First-principles data

- tetragonal Al3BeCa in I4mm: a learned potential, harmonic, at constant volume, on a structure that the potential relaxed and DFT didn't harmonic heat capacity at 298 K by a learned potential 107.5 J/(mol K)
- Hf6Sn2B in P-62m, element: Sn: PBEsol, harmonic ratio of the lowest phonon gap's upper edge to its lower (1 if there is no gap) by PBEsol 1.78, zero-point energy by PBEsol 29.9 meV per atom, vibrational entropy at 298 K by PBEsol 322.2 J/(mol K), mean frequency of Sn's vibrations by PBEsol 151 cm⁻¹, mean force constant of Sn by PBEsol 172 N/m, root-mean-square displacement of Sn along one axis at 0 K by PBEsol 0.0328 Å
- cubic WMo3 in Fm-3m: PET-OMAD-S (machine-learned potential) mean linear thermal expansion coefficient at 300 K 5.322 10⁻⁶/K, mean Grüneisen parameter at 300 K 1.708, heat capacity at constant pressure at 300 K 94.16 J/(mol K), entropy at 298.15 K 120.40 J/(mol K)
- tetragonal TiH2: PBEsol lowest optical phonon at the zone centre (negative if imaginary) 1144 cm⁻¹, mean linear thermal expansion coefficient at 300 K 5.391 10⁻⁶/K, mean Grüneisen parameter at 300 K 1.097, heat capacity at constant pressure at 300 K 27.756 J/(mol K), entropy at 298.15 K 27.024 J/(mol K); vs observed: heat capacity = 30.3 J/(mol K) (298.15 K), standard entropy = 29.7 J/(mol K) (298.15 K); TiH2 (Fm-3m): linear thermal expansion coefficient = 12.53 10⁻⁶/K (powder, 303 to 673 K, in-situ EXAFS)
- hexagonal Al2IrHf6 in P-62m: PBEsol, quasi-harmonic to first order, at constant pressure, with the electrons' part, if any heat capacity at constant pressure at 300 K by PBEsol 222.3 J/(mol K)
- rock salt ZrAs: PBEsol, quasi-harmonic to first order, at constant pressure heat capacity at constant pressure at 300 K by PBEsol 48.6 J/(mol K)
- B1 PbS, under 2 GPa: PBEsol mean linear thermal expansion coefficient at 300 K 14.46 10⁻⁶/K, mean Grüneisen parameter at 300 K 1.856, heat capacity at constant pressure at 300 K 49.26 J/(mol K), entropy at 298.15 K 85.56 J/(mol K); vs observed: PbS (Fm-3m) at ambient pressure: linear thermal expansion coefficient = 20.3 10⁻⁶/K (300 K), Grüneisen parameter = 1.98 (polycrystal, 320 K); PbS (cubic, Fm-3m) at ambient pressure: standard entropy = 91.3 J/(mol K) (298 K); PbS (galena, Fm-3m) at ambient pressure: heat capacity = 49 J/(mol K) (289 to 324 K)
- orthorhombic PdBr2 in Pnnm: r2SCAN+rVV10, harmonic, at constant volume harmonic heat capacity at 298 K by r2SCAN 71.4 J/(mol K)
- hexagonal GaZrHf in P63/mmc: a learned potential, harmonic, on a structure that the potential relaxed and DFT didn't ratio of the lowest phonon gap's upper edge to its lower (1 if there is no gap) by a learned potential 1, zero-point energy by a learned potential 25.8 meV per atom, vibrational entropy at 298 K by a learned potential 112.5 J/(mol K)
- orthorhombic Zn5Ca3Ge in Imm2: PBEsol, quasi-harmonic to first order, at constant pressure heat capacity at constant pressure at 300 K by PBEsol 225.9 J/(mol K)
- tetragonal CsOH·2H2O in I4mm: r2SCAN+rVV10, harmonic ratio of the lowest phonon gap's upper edge to its lower (1 if there is no gap) by r2SCAN 1.2, zero-point energy by r2SCAN 195.0 meV per atom, vibrational entropy at 298 K by r2SCAN 158.4 J/(mol K)
- rhombohedral TiZrC in R3m: PBEsol lowest optical phonon at the zone centre (negative if imaginary) 227.6 cm⁻¹, mean linear thermal expansion coefficient at 300 K 5.270 10⁻⁶/K, mean Grüneisen parameter at 300 K 0.923, heat capacity at constant pressure at 300 K 60.69 J/(mol K), entropy at 298.15 K 60.75 J/(mol K)
- tetragonal AlGaCu2S4 in I-4: PBEsol, harmonic, at constant volume harmonic heat capacity at 298 K by PBEsol 176.0 J/(mol K)
- cubic ZnIr2Ti in Fm-3m, element: Zn: PBEsol, harmonic ratio of the lowest phonon gap's upper edge to its lower (1 if there is no gap) by PBEsol 1.13, zero-point energy by PBEsol 33.5 meV per atom, vibrational entropy at 298 K by PBEsol 126.0 J/(mol K), mean frequency of Zn's vibrations by PBEsol 196 cm⁻¹, mean force constant of Zn by PBEsol 157 N/m, root-mean-square displacement of Zn along one axis at 0 K by PBEsol 0.0382 Å
- orthorhombic RuPrC2 in Amm2: PET-OMat, quasi-harmonic to first order, at constant pressure (on a structure that the potential relaxed and DFT didn't) heat capacity at constant pressure at 300 K by a learned potential 80.0 J/(mol K)
- GaAlBP3 in P3m1: PBEsol entropy at 298.15 K 121.20 J/(mol K)
- monoclinic CoCuLi2O4 in P2/m: harmonic phonons (r2SCAN+U, with PBEsol+U's Born charges) ratio of the lowest phonon gap's upper edge to its lower (1 if there is no gap) by r2SCAN+U 1, zero-point energy by r2SCAN+U 73.6 meV per atom, vibrational entropy at 298 K by r2SCAN+U 114.4 J/(mol K), harmonic heat capacity at 298 K by r2SCAN+U 146.4 J/(mol K)
- trigonal ZnCdS2 in P3m1: PET-OMAD-S (machine-learned potential) entropy at 298.15 K 133.16 J/(mol K)
- layered LiCoO2 in R-3m: PBEsol mean linear thermal expansion coefficient at 300 K 11.27 10⁻⁶/K, mean Grüneisen parameter at 300 K 1.383, heat capacity at constant pressure at 300 K 72.84 J/(mol K), entropy at 298.15 K 52.32 J/(mol K); vs observed: linear thermal expansion coefficient = 13 10⁻⁶/K (polycrystal, 95% dense, 323 to 673 K, dilatometry), heat capacity = 71.56 J/(mol K) (298.15 K, adiabatic calorimetry), standard entropy = 52.44 J/(mol K) (298.15 K, adiabatic calorimetry)
- Li2CaO2 in P-3m1: PET-MAD, harmonic (on a structure that the potential relaxed and DFT didn't) ratio of the lowest phonon gap's upper edge to its lower (1 if there is no gap) by a learned potential 1, zero-point energy by a learned potential 70.7 meV per atom, vibrational entropy at 298 K by a learned potential 75.5 J/(mol K), harmonic heat capacity at 298 K by a learned potential 94.0 J/(mol K)
- BaZn in R-3m: PBEsol mean linear thermal expansion coefficient at 300 K 19.94 10⁻⁶/K, mean Grüneisen parameter at 300 K 1.114, heat capacity at constant pressure at 300 K 51.46 J/(mol K), entropy at 298.15 K 107.16 J/(mol K)
- rock salt KF: PBEsol mean linear thermal expansion coefficient at 300 K 32.60 10⁻⁶/K, mean Grüneisen parameter at 300 K 1.581, heat capacity at constant pressure at 300 K 49.40 J/(mol K), entropy at 298.15 K 66.34 J/(mol K); vs observed: linear thermal expansion coefficient = 31.2 10⁻⁶/K (rocksalt, 293 K), Grüneisen parameter = 1.45 (298 K, thermal expansion), heat capacity = 50.3 J/(mol K) (cubic), standard entropy = 66.57 J/(mol K) (298 K)
- cubic BiK3, temperature: 300: PET-OMAD, anharmonic (SCPH), at 300 K (on a structure that the potential relaxed and DFT didn't) volume at 300 K by SCPH in a learned potential 40.63 Å³ per atom, vibrational entropy at 300 K by SCPH in a learned potential 213.6 J/(mol K); vs observed: BiK3 (P63/mmc): standard entropy = 198 J/(mol K) (298 K); BiK3 (P63/mmc): volume = 45.17 Å³/atom (diffraction)
- rock salt HfC in Fm-3m: PET-OMAD-S (machine-learned potential) mean linear thermal expansion coefficient at 300 K 6.658 10⁻⁶/K, mean Grüneisen parameter at 300 K 1.745, heat capacity at constant pressure at 300 K 38.76 J/(mol K), entropy at 298.15 K 41.58 J/(mol K); vs observed: linear thermal expansion coefficient = 6.6 10⁻⁶/K (mean), heat capacity = 34.4 J/(mol K) (298.15 K), standard entropy = 41.173 J/(mol K) (298 K)